With r²SCAN+U, we obtain for CrVO$_4$ in P2$_1$ a mean atomic volume of 10.0 A^3/atom. As measured, CrVO4 (Cmcm) has a volume of 11.38 Å³/atom (diffraction).